Computed values

Task: estimate the r2SCANh result for Zn8Fe4SbO4(PO4)7 (P1) (remark: the magnetic order is undecided).
Answer: largest atomic moment 3.50 μB, magnetisation 0.29 T and lead of parallel spins over the best other order 0.0 meV per magnetic atom

Q: What does DFT-PBEsol give for Nb6IrAl (Pm-3)?
A: The phonon-limited resistivity at 300 K is 71.5 μΩ cm.

Q: What does DFT-r2SCAN give for rhombohedral rhodium(III) oxide (Rh₂O₃) (R3̄c, no. 167) (600 K)?
A: The median free path (heat carriers) is 64 nm, the median speed (heat carriers) is 3.7 km/s and the median lifetime (heat carriers) is 14 ps.

Q: What does DFT-r2SCAN give for hexagonal Zn₂CuPt₃Mg₃ (P6̄2m, no. 189)?
A: The states at the Fermi level is 0.26 per eV per atom.

Task: estimate the r2SCAN+rVV10 result for trigonal Ba₂TeCl₂ (P3̄m1, no. 164).
Answer: energy above hull 18 meV/atom, cohesive energy 4.56 eV/atom, density 4.29 g/cm³ and formation energy with spin-orbit coupling -2.643 eV/atom

Task: estimate the DFT-r2SCAN result for a chemically disordered alloy of Co₂Mn₀.₅Hf₀.₅Sn (Fm3̄m, no. 225).
Answer: formation energy -0.24 eV per atom

Q: What does DFT-r2SCAN give for triclinic Rb₂Cu(H₂P₂O₇)₂·2H₂O (P1̄, no. 2) (remark: without LO-TO splitting)?
A: The highest zone-center phonon is 3596 cm⁻¹.

Q: What does GW (G₀W₀@r2SCAN) give for rhombohedral Be₂Sr₃Ba₃O₈ (R32, no. 155) (start: r²SCAN)?
A: The calculated band gap is 5.18 eV.

Task: estimate the DFT-r2SCAN result for tetragonal Ga₂ZnY₅ (I4/mcm, no. 140).
Answer: bulk modulus 58 GPa

Task: estimate the r2SCAN+U result for triclinic V₂Y₂O₇ (P1̄, no. 2) (300 K).
Answer: lattice thermal conductivity 6.7 W/(m K), isotopically pure lattice thermal conductivity 6.7 W/(m K), lattice thermal conductivity in 100 nm grains 4.3 W/(m K), lattice thermal diffusivity 3.1 mm²/s, isochoric heat capacity 2.18 MJ/(m³ K) and heat capacity weighted anharmonic linewidth percent of frequency 1.7

Q: What does r2SCAN+U give for orthorhombic ZnNiSnO₉P₂ (Pnma, no. 62)?
A: The electrons per atom (filled shells, Sn 5p) is 0.9, the band centre from the valence band top (filled shells, Sn 5p) is -5.72 eV, the electrons per atom (filled shells, P 3p) is 1.0, the band centre from the valence band top (filled shells, P 3p) is -5.80 eV, the electrons per atom (filled shells, O 2p) is 5.1 and the band centre from the valence band top (filled shells, O 2p) is -3.48 eV.

Q: What does DFT-HSE06 give for N on the O site next to antisite Zn on the Ga sublattice in monoclinic IGZO (InGaZnO₄) (P2/m, no. 10) (ordered alloy phase) (remark: the host may rearrange around N_O–Zn_Ga(+2))?
A: The metastable transition level above valence band (+2/+1) is 1.61 eV and the metastable transition level below conduction band (+2/+1) is 1.37 eV.

Q: What does r2SCAN+rVV10 give for glassy Zr₀.₆₂Hf₀.₃₈O₁.₀₄₂N₀.₆₃₉ (remark: a learned potential made the glass)?
A: The harmonic heat capacity (500 K) is 0.398 J/(g K) and the harmonic heat capacity (600 K) is 0.411 J/(g K).

Task: estimate the HSE06 with spin-orbit coupling result for Heusler TiRu₂Si.
Answer: band gap with spin-orbit coupling in HSE06 0.69 eV, split-off energy of the valence edge in HSE06 0.078 eV, spin splitting at the valence edge in HSE06 0.000 meV, linear coefficient of the valence edge's spin splitting in HSE06 0.00 eV Å, share of Rashba's pattern in the valence edge's spins in HSE06 0.00 % and spin splitting at the conduction edge in HSE06 0.000 meV
In experiments on TiRu2Si (Fm-3m), the band gap is 0.24 eV (polycrystal).

Q: What does DFT-r2SCAN give for orthorhombic silver telluride (Ag₂Te) (Pmmn, no. 59)?
A: The states at the Fermi level is 0.006 per eV per atom.

Task: estimate the DFT-r2SCAN result for Ti2VMo2 (I4/mmm).
Answer: density 7.22 g/cm³, cohesive energy 5.09 eV/atom and states at Fermi level 1.193 per eV per atom

Q: What does DFT-HSE06 give for tetragonal SnPt₅Ge (P4/mmm, no. 123)?
A: The calculated band gap with spin-orbit coupling is 0.00 eV.

Task: estimate the DFT-r2SCAN result for Cs3Zn2PaO6 (P-3m1).
Answer: distance to the next valence band 0.38 eV

Task: estimate the DFT-r2SCAN result for cubic InCu₆O₈ (Fm3̄m, no. 225).
Answer: shear modulus 41.3 GPa, Young's modulus 114 GPa, Poisson ratio 0.37, density 5.42 g/cm³, hydrostatic bulk modulus 150 GPa and universal anisotropy index 0.02

Task: estimate the strained cells' stresses (r2SCAN) result for tetragonal In₂CdGeN₄ (I4̄2m, no. 121).
Answer: longitudinal modulus, as AMSET was given it 234 GPa

Q: What does DFT-r2SCAN give for tetragonal AuCu₂PSe₄ (I4̄2m, no. 121)?
A: The field gradient Vzz (Se) is 41.0 ×10²¹ V/m² and the field gradient's asymmetry (Se) is 0.15.

Q: What does DFT-r2SCAN give for orthorhombic NiLa₃Si₃ (Imm2, no. 44)?
A: The field gradient Vzz (Ni) is 7.17 ×10²¹ V/m², the field gradient's asymmetry (Ni) is 0.48, the quadrupole coupling size (Ni) is 28.1 MHz and the highest NQR line (Ni) is 14.6 MHz.

Task: estimate the PET-MAD, on structures that it relaxed and DFT didn't result for the (001) surface of tetragonal TiScN₂ (P4/nmm, no. 129) (remark: on (001), next to N and Sc).
Answer: barrier to splitting gaseous H2 by a learned potential, which relaxed the structures 0.74 eV, barrier to splitting adsorbed H2 by a learned potential, which relaxed the structures 0.85 eV, transition-state energy for splitting H2 by a learned potential, which relaxed the structures 0.74 eV and energy of H2's fragments side by side by a learned potential, which relaxed the structures 0.73 eV

Q: What does DFT-r2SCAN give for SmZnPO (R-3m)?
A: The elastic constant (C11) is 201 GPa, the elastic constant (C12) is 76.4 GPa, the elastic constant (C13) is 56.3 GPa, the elastic constant (C33) is 188 GPa, the elastic constant (C44) is 52.5 GPa and the elastic constant (C14) is -1.9 GPa.